C21H14BrFO2S in #2 by r²SCAN+rVV10 → C–H nearest-neighbor distance 1.08 angstrom, C–F nearest-neighbor distance 1.35 angstrom, C–O nearest-neighbor distance 1.36 angstrom, d_NN(C–C) 1.38 angstrom, O–S nearest-neighbor distance 1.50 angstrom, C–Br nearest-neighbor distance 1.91 angstrom
Ba2Hg(BO3)2 in #15 by r2SCAN meta-GGA → shear modulus 9 GPa, Young's modulus 24 GPa
C12H12F4O8Zn in #2 by r²SCAN+rVV10 → average net Bader charge per Zn atom 1.42 e, average net Bader charge per H atom 0.25 e, average net Bader charge per C atom 0.67 e, average net Bader charge per O atom -1.22 e, average net Bader charge per F atom -0.68 e
Sr3InO in Pm-3m by GGA-PBEsol → average DOS within approximately ±0.2 eV of the Fermi level 0.978 states/eV per atom, Voigt–Reuss–Hill shear modulus 17.72 GPa, modulus of elasticity (Hill average) 46.68 GPa, elastic stiffness constant C11 51.07 GPa, elastic stiffness constant C12 38.37 GPa, elastic stiffness constant C44 34.14 GPa
Li2PtTeO6 in #34 by r2SCAN meta-GGA → number of electrons in occupied 5d states per Pt atom 7.6, barycentre of the filled part of the Pt 5d band referenced to the valence band edge E_v -3.66 eV, number of electrons in occupied 5s states per Te atom 0.8, barycentre of the filled part of the Te 5s band referenced to the valence band edge E_v -10.31 eV, number of electrons in occupied 5p states per Te atom 1.3, barycentre of the filled part of the Te 5p band referenced to the valence band edge E_v -6.25 eV
C12H16Br2CuN4O2 in #2 by r²SCAN+rVV10 → elastic constant C11 18.2 GPa, elastic constant C12 7.2 GPa, elastic constant C13 6.2 GPa, elastic constant C22 21.3 GPa, elastic constant C23 13.1 GPa, elastic constant C33 31.6 GPa
hexagonal CdS, (10-10) plane strained biaxially by +1% by GGA-PBEsol (remark: without LO-TO splitting) → highest optical phonon frequency at Γ 292 cm-1 [measured: CdS (F-43m): highest zone-centre phonon = 246 cm⁻¹ (film, 4.1 nm, 100 K, in situ resonant Raman)]
Na2GeBr2Cl2 in Cmmm, +3% uniaxial strain along [010] by GGA-PBEsol → lowest optical phonon frequency at Γ (imaginary shown as negative) 40.98 cm-1, mean high-frequency relative permittivity 3.629, mean long-wavelength refractive index 1.905
CsTlHgS2 in #13 by HSE06 hybrid DFT → calculated VBM–CBM gap 2.0 eV
Zn2TiO4 in #164 by r2SCAN meta-GGA → lowest optical phonon frequency at Γ (imaginary shown as negative) -70.35 cm-1
N2O in #62, at p = 1 GPa by PET-OMAD-S+D3(BJ) (machine-learned potential) → lowest optical phonon frequency at Γ (imaginary shown as negative) 39.15 cm-1
Rb2YZn3F12 in R-3m by r2SCAN meta-GGA → principal component of the electric field gradient at the rubidium site -0.62 ×10²¹ V/m², EFG asymmetry parameter η at the Rb site 0.00, absolute value of the nuclear quadrupole coupling constant of rubidium 2.00 MHz, position of the highest-frequency peak in the rubidium NQR spectrum 0.999 MHz, principal component of the electric field gradient at the yttrium site 9.95 ×10²¹ V/m², EFG asymmetry parameter η at the Y site 0.00
amorphous Fe51Co12B26P11 by r2SCAN meta-GGA (remark: a learned potential made the glass) → mass density ρ_m 6.96 g/cc
BaAu2SnTe4 in #23 by r²SCAN+SOC → VB spin splitting 23 meV, valence-band spin-splitting coefficient α 0.54 eV Å, conduction band spin-splitting energy 7 meV, conduction-band spin-splitting constant α 0.36 eV Å
TlCaMnCl6 in #147 by r²SCAN+U+rVV10 → net spin moment 0.0 Bohr magnetons per atom
K9Sm3Si12O32F2 in #2 by r2SCAN meta-GGA → elastic constant C45 1.5 GPa, elastic constant C46 -2.8 GPa, elastic constant C56 1.7 GPa